DFT results

Q: What does r2SCAN+U shifted to the HSE06 gap give for rhombohedral BiScCr2O6 in R3?
A: The direct absorption edge (α = 1 μm⁻¹) is 3.76 eV, the calculated onset energy in excess of the band gap E_g is 0.06 eV, the direct absorption edge (α = 10 μm⁻¹) is 4.21 eV, the linear absorption coefficient (direct transitions, 589 nm) is 0.00 per μm and the ideal solar cell efficiency for a 0.5 μm thick absorber with direct absorption only is 0.4 %.

Task: estimate the r2SCAN meta-GGA result for orthorhombic Mg2OS in Pmmn.
Answer: lattice vibrational free energy at 50 K 58 meV atom⁻¹, lattice vibrational free energy at 100 K 57 meV atom⁻¹, lattice vibrational free energy at 200 K 48 meV atom⁻¹, lattice vibrational free energy at 298 K 32 meV atom⁻¹, lattice vibrational free energy at 600 K -57 meV atom⁻¹ and lattice vibrational free energy at 1000 K -232 meV atom⁻¹

Q: What does HSE06 hybrid DFT give for Zr substituting for Sr (ZrSr) in β-strontium disilicide in I41/amd (substituted fraction x = 1/10)?
A: The ΔE_sub is 0.6 eV.

Q: What does DFT (PBEsol) give for tetragonal TiRh4Zn2Ge in P4/mmm?
A: The average volume per atom is 13 Å3/atom.

Q: What does HSE06 hybrid DFT give for the F-Hf pair (F(i)–Hf(In)) in monoclinic InGaZnO4 (IGZO) in P2/m (ordered alloy) (remark: Hf_In–F_i can rearrange into a lower defect; shallow levels aren't counted)?
A: The most negative thermodynamically stable charge state is 0 e.

Task: estimate the r2SCAN meta-GGA result for B8 magnesium telluride.
Answer: average volume per atom 26 Å3/atom
In the lab, MgTe (P63mc) shows a volume of 32.42 Å³/atom (diffraction).

Q: What does r2SCAN+rVV10 give for Im-3m Ta(110) grown on P42/n Hf3Ge(110)?
A: The interfacial work of separation is 4.35 J/m2, the shortest distance across the interface is 2.76 Å and the ΔΦ (Ta relative to Hf3Ge) is 1.05 eV.

Task: estimate the r2SCAN meta-GGA result for cubic LiScPtIn in F-43m.
Answer: imaginary dielectric function ε_2 (interband only) at 3 eV 14 and imaginary dielectric function ε_2 (interband only) at 5 eV 10

Task: estimate the r2SCAN+rVV10 result for 2H-molybdenum sulfide selenide in P63mc.
Answer: EFG tensor eigenvalue V_zz for S -5.27 ×10²¹ V/m², η of the EFG at S 0.00, S quadrupolar coupling magnitude 8.84 MHz and highest ν_NQR(S) 4.42 MHz

Task: estimate the r2SCAN+U result for the (110) surface of SrFe3(PO4)3 in Imma (ending in half a plane of Fe over O).
Answer: μ_loc (topmost Fe atoms) 3.26 Bohr magnetons

Q: What does r2SCAN+U+rVV10 give for triclinic Li2Mo2O7 (lithium dimolybdate) in P-1?
A: The E_f is -2.1 eV atom⁻¹.

Q: What does r2SCAN meta-GGA give for WMn4Al in F-43m?
A: The relative change in magnetic moment per unit volumetric strain, (dM/M)/(dV/V) is 2.65 and the incompressibility K is 163 GPa.

Task: estimate the r2SCAN+rVV10 shifted to the HSE06 gap result for PSeS3 in P21/c.
Answer: RI at 589 nm (vibration direction 4° from a) 2.45, refractive index at 589 nm for light polarized along b 2.49 and principal refractive index at 589 nm (axis nearly normal to the ab plane) 2.89

Q: What does r2SCAN meta-GGA give for HfZrAuIn in P4mm?
A: The width of the energy range where the principal components of Re ε differ in sign is 0.00 eV and the mean ε2 over 800–2500 nm (interband only, no Drude term) is 39.

Task: estimate the r2SCAN+rVV10 result for monoclinic C14H14S2 in P21.
Answer: hull distance 123 meV atom⁻¹, E_coh 4.92 eV atom⁻¹ and mass density 1.35 g/cm³

Q: What does r2SCAN+rVV10 give for cubic CdSc3O in Pm-3m?
A: The average volume per atom is 17 Å3/atom.

Q: What does PET-OMat-S (machine-learned potential) give for rhombohedral CuAlSeTe in R3m?
A: The Hill-averaged shear modulus G_H is 14.28 GPa, the Young's modulus E in the Hill approximation is 39.25 GPa, the elastic constant C11 is 75.89 GPa, the elastic constant C12 is 52.44 GPa, the elastic constant C13 is 32.85 GPa and the elastic constant C33 is 82.47 GPa.

Task: estimate the r2SCAN+rVV10 with dielectric-dependent hybrid r2SCAN band edges result for I-42d MgGeP2(001) on F-43m CdS(100) (remark: not checked against measurements).
Answer: VBO (MgGeP2 relative to CdS) 0.65 eV and CBO (MgGeP2 relative to CdS) 0.31 eV

Q: What does r2SCAN+rVV10 give for Pm-3m RuAl(100) grown on P63/mmc BaNiO3(11-20)?
A: The shortest distance across the interface is 1.82 Å and the interface dipole barrier is 0.32 eV.

Q: What does HSE06 hybrid DFT give for hexagonal Zr2N2Po in P63/mmc?
A: The calculated E_g is 0.0 eV.

Q: What does r2SCAN+rVV10 give for rhombohedral Sr2CaZn2Ge2 in R-3m?
A: The energy of exfoliation is 57.2 meV Å⁻², the energy of exfoliation is 130 meV atom⁻¹, the N(E_F) of the monolayer is 0.22 per eV per atom, the monolayer band overlap is 0.14 eV and the work function W of the 2D sheet is 3.10 eV.

Q: What does r2SCAN+rVV10 give for trigonal KCuSnCl6 in P-31c?
A: The hull distance is 49 meV atom⁻¹, the E_coh is 3.15 eV atom⁻¹, the mass density is 2.98 g/cm³ and the DFT+SOC formation energy is -1.324 eV atom⁻¹.

Task: estimate the r2SCAN shifted to the HSE06 gap result for tetragonal BaSrTiO4 in I4mm.
Answer: long-wavelength refractive index 2.08, ε_inf 4.35, real refractive index (589 nm) 2.15, double refraction at long wavelengths 0.045, 589 nm birefringence 0.047 and Abbe number V_d 24

Task: estimate the r2SCAN meta-GGA result for Y3ScCSb2 in Immm (remark: metallic, and in good metals electrons carry most of the heat).
Answer: Pugh's ratio B/G 1.83, speed of sound (longitudinal) 4.94 km s⁻¹, transverse speed of sound 2.77 km s⁻¹, average sound velocity 3.09 km s⁻¹, T_D 318 K and minimal lattice thermal conductivity (k_min) 0.70 W/m-K